DFT results

DFT-HSE06 run on Ca5Cu2Rh2O12 in P1, no. 1 finished: sizes of the largest moments within atomic spheres (Rh) = 0.55 μB, sizes of the largest moments within atomic spheres (O) = 0.21 μB
DFT-r2SCAN run on SrTiN2 in P4/nmm, no. 129 finished: density = 4.663 g/cm³, mean distance to the nearest neighbour = 2.081 Å, lattice constant a = 3.884 Å, lattice constant c = 7.720 Å, mean distance from the Sr site to its first shell of neighbours = 2.610 Å [observed: a = 3.882, c = 7.701 Å (powder, diffraction)]
r2SCAN+SOC run on NiIrPt2 in R3m finished: orbital moments (spins along c, Ir) = -0.019 μB, orbital moments (spins along a, Ir) = -0.018 μB
r2SCAN shifted to the HSE06 gap run on Zn2Ta2O7 in C2/c, no. 15 finished: onset of direct absorption at 1 per μm = 5.68 eV, calculated onset above band gap = 0.23 eV, onset of direct absorption at 10 per μm = 5.83 eV, direct absorption at 589 nm = 0.00 per μm, efficiency of an ideal solar cell 0.5 μm thick by direct absorption = 0.0 %
DFT-r2SCAN run on MgV5O10 in P-1, no. 2, neutral Vac_O center, O-rich limit finished: formation energy = 4.7 eV
DFT-HSE06 run on C14H24Cl12MnN8Nb6 in Fm-3m, no. 225 finished: calculated band gap = 1.6 eV
r2SCAN+rVV10 run on Ca3Al2Sb4 in Pnnm, no. 58 finished: formation energy = -0.8 eV per atom
r2SCAN with HSE06 band edges run on half-Heusler NbRuSb in F-43m, Sn on Sb's site finished: transition level above valence band (0/-1) = 0.01 eV, transition level below conduction band (0/-1) = 1.01 eV
r2SCAN+rVV10 run on Cs2Np2PuTe6 in C2/m, no. 12 finished: mean Bader basin volume (Cs) = 40.7 Å³, mean Bader basin volume (Np) = 23.6 Å³, mean Bader basin volume (Pu) = 22.6 Å³, mean Bader basin volume (Te) = 49.0 Å³
r2SCAN+rVV10 run on Co3Ag3Sb4 in P4/mmm, no. 123 (remark: the magnetic order is undecided) finished: largest atomic moment = 2.15 μB, magnetisation = 0.00 T, size of the spin polarisation at Fermi level = 0.00 %, lead of parallel spins over the best other order = -2 meV per magnetic atom
DFT-r2SCAN run on Ag8Os(BC2N2)(BC4N4)7(CN)N in P1, no. 1 finished: formation energy = 0.3 eV per atom
DFT-r2SCAN run on D0a Cu3Al finished: plasma energy (a) = 9.1 eV, plasma energy (b) = 7.8 eV, plasma energy (c) = 7.8 eV
r2SCAN+U run on Ni5V(PO4)6 in R3 finished: formation energy = -1.9 eV per atom
DFT-r2SCAN run on Ni2Ta9S6 in P-62m, dilute O solute on S's site finished: heat of solution at saturation = 0.77 eV, change of volume = -6.3 Å³ per solute atom
DFT-r2SCAN run on LaHgGe in C2/m, no. 12 finished: volume = 26 Å³ per atom
DFT-r2SCAN run on Ca3Zn2In2 in Cmmm finished: colour CIELAB (L*) = 82, colour CIELAB (a*) = 4, colour CIELAB (b*) = 5, colour CIELAB (C*) = 6
r2SCAN+U run on Y2MgMnO6 in C2/m finished: bulk over shear modulus = 2.18, longitudinal sound speed = 7.10 km/s, transverse sound speed = 3.79 km/s, mean sound speed = 4.23 km/s, Debye temperature = 568 K, minimum lattice thermal conductivity = 1.7 W/(m K)
DFT-HSE06 run on CdMgTe (Cd content 37.1%) in F-43m, no. 216, randomly mixed alloy finished: calculated band gap with spin-orbit coupling = 2.34 eV, calculated gap bowing = 0.34 eV
DFT-r2SCAN run on Ca2AgAu4Al3 in P-4m2, no. 115 finished: interband ε2 (3 eV) = 4.2, interband ε2 (5 eV) = 5.3
DFT-r2SCAN run on Mg2Pd2Al in Immm, +1.5% uniaxial strain along [001], other dimensions held finished: lowest optical phonon at the zone centre (negative if imaginary) = 84.80 cm⁻¹
r2SCAN+U+rVV10 run on RbMnBrCl2 in R-3m, no. 166 finished: hole mass (in the ab plane) = 3.1 m_e
r2SCAN+SOC run on Cu3TaTe3Se in R3m, no. 160, positive charge carriers (holes) (remark: The undoped crystal's own electrons and holes change the coefficient by 10 μV/K or more up to 10¹⁸ per cm³ at 900 K, and the second set's often at heavier doping and lower temperature too. Those values hang on the gap, and on giving electrons and holes the same relaxation time. r2SCAN usually makes a gap too narrow. HSE06 gives these bands a gap of 1.60 eV) finished: Seebeck coefficient at 900 K (doping 1e+18 per cm³) = 590 μV/K, Seebeck coefficient at 900 K (doping 1e+19 per cm³) = 405 μV/K, Seebeck coefficient at 900 K (doping 1e+20 per cm³) = 234 μV/K, Seebeck coefficient at 900 K (doping 1e+21 per cm³) = 132 μV/K
r2SCAN+rVV10 run on P63mc beryllium oxide (10-10) on Pnma TcP3 (100) finished: work of separation = 0.616 J/m², shortest distance across = 1.85 Å, interface dipole = -0.930 eV
r2SCAN+rVV10 and r2SCAN run on Zn(NH3)CO3 in Pna21, no. 33 finished: elastic constant (C11) = 38.7 GPa, elastic constant (C12) = 18.5 GPa, elastic constant (C13) = 14.4 GPa, elastic constant (C22) = 61.1 GPa, elastic constant (C23) = 29.0 GPa, elastic constant (C33) = 27.2 GPa
vdW-DF-cx run on B11 ZrAg in P4/nmm, no. 129 finished: formation energy = -0.2 eV per atom
r2SCAN+rVV10 run on K2MgNp2S6 in C2/m, no. 12 finished: quadrupole coupling size (Mg) = 2.38 MHz, highest NQR line (Mg) = 0.696 MHz
r2SCAN+rVV10 run on C4H20I8N2O4Sb2 in P21/c, no. 14 finished: mean Bader basin volume (N) = 10.5 Å³, mean Bader basin volume (H) = 4.1 Å³, mean Bader basin volume (Sb) = 23.2 Å³, mean Bader basin volume (C) = 8.2 Å³, mean Bader basin volume (O) = 20.1 Å³, mean Bader basin volume (I) = 48.1 Å³
DFT-r2SCAN run on La3AgIn2 in P4/mmm, no. 123 finished: permittivity at 633 nm (ε1) = -5.4, permittivity at 633 nm (ε2) = 22
DFT-r2SCAN run on MgSnO3 in R3c finished: strongest infrared line = 433 cm-1, strongest infrared line's intensity = 688 km/mol, total infrared intensity = 3421 km/mol, highest polar longitudinal frequency = 728 cm-1
DFT-HSE06 run on 4H-SiC in P63mc, Ga on C's site, site 2b at 1/3 2/3 0.44 finished: zero phonon line (hole capture at charge -1) = 1.67 eV, relaxation energy (hole capture at charge -1) = 0.36 eV, mean phonon energy (hole capture at charge -1) = 83 meV, lower bound on the Huang Rhys factor (hole capture at charge -1) = 4.3, classical barrier to nonradiative capture (hole capture at charge -1) = 1.21 eV, emission peak if radiative (hole capture at charge -1) = 1.31 eV
DFT-r2SCAN run on Mn3Ga in I4/mmm, no. 139 finished: cohesive energy = 3.29 eV/atom
DFT-r2SCAN run on SrZn3Ga in I4mm, no. 107, Al_Ga center, on 1 of 5 sublattice sites finished: density of states within about 0.4 eV of the Fermi level = 0.416 states/eV per atom